Computed values

crystal; symmetry; system; method; result; measured
Zn4Nb; R-3m, #166; -; PBEsol+DMFT; electronic heat capacity coefficient γ 6.100 mJ/(mol K²); -
BiRu2O6; P-31m, #162; (11-20) facet, 5.2 Å thick film; PBEsol+DMFT; electronic heat capacity coefficient γ 39.762 mJ/(mol K²); -
MnTeO3; Pnma, #62; -; r2SCAN+U; "isochoric heat capacity (50 K) 20.0 J/(mol K); isochoric heat capacity (100 K) 50.0 J/(mol K); isochoric heat capacity (200 K) 85.0 J/(mol K); isochoric heat capacity (298 K) 101.5 J/(mol K); isochoric heat capacity (600 K) 117.5 J/(mol K); isochoric heat capacity (1000 K) 122.0 J/(mol K)"; -
powellite (MoCaO4); -; -; r2SCAN; "vibrational entropy (50 K) 7.2 J/(mol K); vibrational entropy (100 K) 30.0 J/(mol K); vibrational entropy (200 K) 79.8 J/(mol K); vibrational entropy (298 K) 120.6 J/(mol K); vibrational entropy (600 K) 208.8 J/(mol K); vibrational entropy (1000 K) 280.8 J/(mol K)"; standard entropy 122 J/(mol K) (298.15 K, low-temperature calorimetry)